How well do first-principles methods describe rock-salt ZrN (Fm-3m)?

Young's modulus: calculated: r2SCAN0 421 GPa; HSE06 410.5 GPa; r²SCAN 394.4 GPa; PBE 374.5 GPa; AM05 406.4 GPa; PBE0 412 GPa; MS2 394 GPa; PET-OMat-S (machine-learned potential) 328.1 GPa; HSE06+D3 444 GPa; CHGNet 0.3.0 (machine-learned potential) 134.3 GPa; r2SCAN+rVV10 399 GPa; rSCAN 399.5 GPa; rVV10 354.4 GPa; LDA 420.5 GPa | measured: 510 GPa (fcc)
Entropy at 300 K: calculated: PBEsol 37.36 J/(K mol ZrN); LDA 36.92 J/(K mol ZrN); PET-OMAD-S (machine-learned potential) 38.16 J/(K mol ZrN) | measured: 9.29 cal/(mol K) (standard entropy, 298 K, S298 - S0, without zero-point entropy); 38.89 J/(mol K) (standard entropy, 298 K); 38.86 J/(mol K) (standard entropy, 298 K); 38.874 J/(mol K) (standard entropy, 298 K)
Poisson's ratio: calculated: AM05 0.248; PBE 0.251; vdW-DF3-opt2 0.253; r2SCAN+rVV10 0.253; revPBE+D3 0.25; HSE06 0.251; HSE06+D3 0.249; CHGNet 0.3.0 (machine-learned potential) 0.398; PET-OMAD-S (machine-learned potential) 0.265; PBEsol 0.252; LDA 0.252; rev-vdW-DF2 0.25; r2SCAN+D4 0.251; r²SCAN 0.251 | measured: 0.25; 0.26; 0.22 (sound velocity)
Volume: calculated: HSE06 11.87 Å³/atom; vdW-DF3-opt2 11.96 Å³/atom; LDA 11.58 Å³/atom; r2SCANh 11.98 Å³/atom; r²SCAN 12.06 Å³/atom; WC 11.86 Å³/atom; PBEsol+SOC 11.81 Å³/atom; PBEsol 11.79 Å³/atom; PBE0 11.87 Å³/atom; r2SCAN-L 12.1 Å³/atom; revTPSS 12.03 Å³/atom; vdW-DF 12.53 Å³/atom; r2SCAN+D3(BJ) 11.93 Å³/atom; PBE 12.13 Å³/atom | measured: 11.99 Å³/atom (diffraction)
Shear modulus: calculated: MACE-MPA-0 (machine-learned potential) 127.1 GPa; SevenNet-l3i5 (machine-learned potential) 120.9 GPa; PBE0 165 GPa; rVV10 141.1 GPa; RPBE 142 GPa; LDA 167.5 GPa; revPBE 147.4 GPa; LAK 149 GPa; HSE06 164 GPa; r²SCAN 157.6 GPa; PW91 150.6 GPa; PBEsol 161 GPa; PBE 149.8 GPa; PBE+D3 157 GPa | measured: 159 GPa (NaCl type); 160 GPa; 157 GPa (cubic rocksalt)
Density: calculated: vdW-DF-cx 7.36 g/cm³; PBEsol 7.41 g/cm³; r2SCANh 7.29 g/cm³; r²SCAN 7.25 g/cm³; PBE 7.207 g/cm³; LDA 7.516 g/cm³; r2SCAN+rVV10 7.29 g/cm³; HSE06 7.36 g/cm³ | measured: 7.35 g/cm³ (theoretical full density); 7.3 g/cm³ (cubic, 293 K)
Heat capacity at 300 K: calculated: PBEsol, quasi-harmonic to first order, at constant pressure, with the electrons' part, if any 40.4 J/(K mol ZrN); r²SCAN 40.8 J/(K mol ZrN); PBEsol 39.92 J/(K mol ZrN); PET-OMAD-S (machine-learned potential) 39.56 J/(K mol ZrN); LDA 39.66 J/(K mol ZrN); r2SCAN, quasi-harmonic to first order, at constant pressure, with the electrons' part, if any 40.8 J/(K mol ZrN); a learned potential, quasi-harmonic to first order, at constant pressure, without any electrons' part, on a structure that the potential relaxed and DFT didn't 39.4 J/(K mol ZrN) | measured: 39.6 J/(mol K) (heat capacity, rock salt); 40.56 J/(mol K) (heat capacity, 300 K); 40.4 J/(mol K) (heat capacity, B1, 298 K); 40.44 J/(mol K) (heat capacity, 298.15 K)
Lattice constant a: calculated: optB86b-vdW 4.576 Å; HSE06 4.561 Å; PBE 4.594 Å; LDA 4.531 Å; vdW-DF3-opt2 4.574 Å; PBEsol 4.552 Å; r2SCAN-L 4.588 Å; RPBE 4.619 Å; r2SCAN+D4 4.576 Å; revPBE 4.612 Å; rev-vdW-DF2 4.578 Å; r²SCAN 4.588 Å; PBE0 4.562 Å; rVV10 4.631 Å | measured: 4.619 Å (cubic); 4.576 Å (cubic, powder)
Electron-phonon coupling: calculated: linear response in r2SCAN 0.84; PBEsol 0.691; linear response in PBEsol 0.68; r²SCAN 0.84 | measured: 0.67; 0.6266 (by McMillan's formula); 0.627 (by McMillan's formula from the critical temperature)
Resistivity at 300 K: calculated: r²SCAN 14.54 μΩ cm; phonons alone in r2SCAN, at 300 K 14.45 μΩ cm; PBEsol 11.24 μΩ cm | measured: 21 μΩ cm (fcc); 20 μΩ cm (ceramic); 21.1 μΩ cm (cubic)